First-principles data

## In2AsSb in Pmm2
PET-OMAD-S (machine-learned potential) results
volume per atom: 31.3 Å³ per atom

## Ag2Cu3Al5 in Cm, ε_biax = -2.4% in the (100) plane
PBEsol results
volume per atom: 14.6 Å³ per atom

## SrRhPdGa2 in P4/nmm
r2SCAN results
volume per atom: 19.4 Å³ per atom

## Hf3Zr2N4 in C2/m
r2SCAN results
volume per atom: 13.1 Å³ per atom

## CaPt2Au3 in P6/mmm
r2SCAN results
volume per atom: 19.6 Å³ per atom

## Ca4B6O13 in I-43m
HSE06 results
volume per atom: 10.7 Å³ per atom

## Tl2Pd3Te4 in Fddd
HSE06 results
volume per atom: 28.6 Å³ per atom

## ordered CaPtSi0.75Ge0.25 in R3
SevenNet-l3i5 (machine-learned potential) results
volume per atom: 22.0 Å³ per atom

## Li2Ba2ZrS5 in C2/m, ε_biax = +1% in the (001) plane
WC results
volume per atom: 23.1 Å³ per atom

## Ba2TaN3 in Cmcm
r2SCAN results
volume per atom: 21.1 Å³ per atom

## InGa3N3Sb in Cm
HSE06 results
volume per atom: 16.0 Å³ per atom

## NaMoP2O7 in P2_1/c
r²SCAN+U results
volume per atom: 12.5 Å³ per atom
measured: volume 12.38 Å³/atom (diffraction)